First-principles data

1. monoclinic Tl2PbHfCl8 in P2/m: r2SCAN+rVV10 mean atomic volume 31 Å^3/atom
2. cubic Cs2RbInF6 in Fm-3m: HSE06 mean atomic volume 22 Å^3/atom
3. tetragonal Rh2NiGe in P4/mmm: PBEsol mean atomic volume 13 Å^3/atom
4. monoclinic SnHg2Mg3Se6 in C2: PBEsol mean atomic volume 22 Å^3/atom
5. RbSbF6 in Fm-3m: PET-MAD-S 1.6 (machine-learned potential) mean atomic volume 26 Å^3/atom
6. cubic Y2Pd in Fd-3m, treated as non-magnetic: r2SCAN mean atomic volume 25 Å^3/atom
7. half-Heusler TiCoSn: r2SCAN+D4 mean atomic volume 17 Å^3/atom; vs observed: volume = 18.08 Å³/atom (diffraction)
8. monoclinic AgSnGe2Te4 in P2/m: r2SCAN mean atomic volume 27 Å^3/atom
9. monoclinic AgCrCl6 in C2/m: r2SCAN+U+rVV10 mean atomic volume 23 Å^3/atom
10. tetragonal In3BN2P2 in P-4m2, biaxial ε_∥ = -0.75%, (001) plane: r2SCAN mean atomic volume 17 Å^3/atom
11. tetragonal Ti4CoBi2 in I4/mcm: r2SCAN mean atomic volume 19 Å^3/atom
12. hexagonal Ti3InB4 in P-6m2: r2SCAN mean atomic volume 11 Å^3/atom